DFT results

compound  symmetry  method  remark  result  experiment
C21H16Cl2O  C2/c  r²SCAN+rVV10  -  energy above hull (E_hull) 189 meV per atom; cohesive energy per atom 5.18 eV per atom; volumetric mass density 1.48 g/cc  -
PuSn2F8 (plutonium tin fluoride)  C2/m  r²SCAN+rVV10  -  energy above hull (E_hull) 81 meV per atom; cohesive energy per atom 4.71 eV per atom; volumetric mass density 5.95 g/cc; formation energy per atom including spin-orbit coupling -3.101 eV per atom  -
CsNpTaO6 (cesium neptunium tantalum oxide)  Imma  r2SCAN  -  energy above hull (E_hull) 0.0 meV per atom; cohesive energy per atom 6.32 eV per atom; volumetric mass density 6.94 g/cc; formation energy per atom including spin-orbit coupling -3.010 eV per atom  -
RbLuFeO3  Cmcm  r²SCAN+U  -  energy above hull (E_hull) 198 meV per atom; volumetric mass density 6.03 g/cc  -
La5C2I9  P-1  r²SCAN+rVV10  -  energy above hull (E_hull) 0.0 meV per atom; cohesive energy per atom 4.64 eV per atom; volumetric mass density 5.43 g/cc; formation energy per atom including spin-orbit coupling -1.527 eV per atom  -
Sr6Co5O15 (strontium cobalt oxide)  C2  r²SCAN+U  One compound that might be among its lowest competing phases, Sr5Co4O12 (from the Materials Project, space group P-3c1, with 126 atoms in its primitive cell), went uncalculated, so the energy above the hull may be too low  energy above hull (E_hull) 0.0 meV per atom  -
Sn4TeS3  Pmn21  r²SCAN+rVV10  -  energy above hull (E_hull) 88 meV per atom; cohesive energy per atom 3.57 eV per atom; volumetric mass density 5.18 g/cc; formation energy per atom including spin-orbit coupling -0.363 eV per atom  -
Cu2C4N2H3SCl  P-1  r²SCAN+rVV10  -  energy above hull (E_hull) 231 meV per atom; cohesive energy per atom 4.72 eV per atom; volumetric mass density 2.98 g/cc  -
RbTlF2 (rubidium thallium fluoride)  Pmc2_1  r2SCAN  -  energy above hull (E_hull) 17 meV per atom; cohesive energy per atom 3.51 eV per atom; volumetric mass density 6.16 g/cc; formation energy per atom including spin-orbit coupling -2.317 eV per atom  -
Pb3O2(CO3)  Pnma  r²SCAN+rVV10  -  energy above hull (E_hull) 9 meV per atom; cohesive energy per atom 4.89 eV per atom; volumetric mass density 8.30 g/cc; formation energy per atom including spin-orbit coupling -1.332 eV per atom  formation enthalpy -1142 kJ/mol (298 K)
KTlCdSe2 (potassium thallium cadmium selenide)  C2/m  r²SCAN+rVV10  -  energy above hull (E_hull) 25 meV per atom; cohesive energy per atom 2.85 eV per atom; volumetric mass density 5.47 g/cc; formation energy per atom including spin-orbit coupling -0.825 eV per atom  -
BiZr3F15 (bismuth zirconium fluoride)  P-1  r2SCAN  -  energy above hull (E_hull) 13 meV per atom; cohesive energy per atom 5.44 eV per atom; volumetric mass density 4.93 g/cc; formation energy per atom including spin-orbit coupling -3.696 eV per atom  -